Computed values

Calculations on Ba2As (I4/mmm, no. 139) (+1.5% biaxial strain in the (100) plane) with HSE06 yield an average volume per atom of 39.1 Å^3/atom. Experimentally, unstrained Ba2As (I4/mmm) has a volume of 38.07 Å³/atom (diffraction). Calculations on geikielite (magnesium titanate) with r2SCAN+U yield an average volume per atom of 10.3 Å^3/atom. In the lab, it shows a volume of 10.25 Å³/atom (diffraction). With r2SCAN+rVV10, we obtain for Pa6NCl15 (Im-3m, no. 229) an average volume per atom of 26.3 Å^3/atom. With r2SCAN+rVV10, we obtain for LiBaLaS3 (Pnma) an average volume per atom of 24.0 Å^3/atom. Calculations on Ag2Au (Immm) with EAM (force field) yield an average volume per atom of 16.8 Å^3/atom. Calculations on Nb3Pd4Si4 (Immm) with r2SCAN+rVV10 yield an average volume per atom of 15.1 Å^3/atom. Calculations on Ni(BF4)F2 (P-1) with r2SCAN+U yield an average volume per atom of 11.7 Å^3/atom. With r2SCAN, we obtain for RbTlPbF6 (P312) an average volume per atom of 21.2 Å^3/atom. Calculations on Rb2AsH (Cmcm, no. 63) with r2SCAN+rVV10 yield an average volume per atom of 35.1 Å^3/atom. With r2SCAN+rVV10, we obtain for Ru3In2Sb5 (I-43m, no. 217) an average volume per atom of 20.5 Å^3/atom. Calculations on Ca3Ga4Sn2 (C2/m) with PET-OMat-S (machine-learned potential) yield an average volume per atom of 25.1 Å^3/atom. With r2SCAN+rVV10, we obtain for scheelite-type rubidium perrhenate an average volume per atom of 18.1 Å^3/atom. Calculations on MgHf3N (Pm-3m, no. 221) with r2SCAN yield an average volume per atom of 17.5 Å^3/atom. Calculations on HgZn4Te3S2 (P1, no. 1) with PBEsol yield an average volume per atom of 25.1 Å^3/atom. With PBEsol, we obtain for calcite calcium carbonate (at 4 GPa) an average volume per atom of 11.6 Å^3/atom. When CaCO3 (R-3c) at ambient pressure is measured, the volume is 12.24 Å³/atom (diffraction). Calculations on indium(I) bromide (Cmcm, no. 63) with r2SCAN yield an average volume per atom of 32.5 Å^3/atom. In experiments on it, the volume is 32.67 Å³/atom (diffraction). Calculations on hafnium silicon telluride (I4/mmm, no. 139) with r2SCAN+D4 yield an average volume per atom of 22.8 Å^3/atom. Experimentally, HfSiTe (P4/nmm) has a volume of 21.84 Å³/atom (diffraction). Calculations on MgPd3Cu2 (P-3m1, no. 164) with PBEsol yield an average volume per atom of 13.6 Å^3/atom. With r2SCAN, we obtain for TaCoRh (C2/m) (-0.5% biaxial strain in the (001) plane) an average volume per atom of 13.7 Å^3/atom. With r2SCAN+rVV10, we obtain for Cs8AuTl6In5 (R-3c, no. 167) an average volume per atom of 42.6 Å^3/atom. Calculations on FeCo2Sn3 (Pmma, no. 51) with r2SCAN yield an average volume per atom of 17.5 Å^3/atom. With r2SCAN+D4, we obtain for W2SeS3 (P-6m2) an average volume per atom of 18.8 Å^3/atom. With HSE06, we obtain for Cs2PbCl4Br2 (I4/mmm, no. 139) an average volume per atom of 36.1 Å^3/atom. Calculations on ZnIn2Ga (R3m, no. 160) with r2SCAN yield an average volume per atom of 22.6 Å^3/atom.